DFT results

1. rock-salt RbF (space group Fm-3m): PBE0 Debye temperature 224 K [experiment: Debye temperature = 222 K (rocksalt, from elastic constants, zero-temperature value from experimental elastic constants)]
2. NbFeSb (space group F-43m): r²SCANh Debye temperature 421 K [experiment: Debye temperature = 375 K (polycrystal, calorimetric, C/T vs T² fit below 11 K)]
3. Eu-Mn-Bi compound EuMnBi₂ (space group I4/mmm): r²SCAN+rVV10 (remark: metallic, and in good metals electrons carry most of the heat) Debye temperature 191 K, glass limit of κ_lat 0.39 W/m-K
4. ytterbium nickel phosphide Yb₂Ni₁₂P₇ (space group P6̄): HSE06+D3 Debye temperature 433 K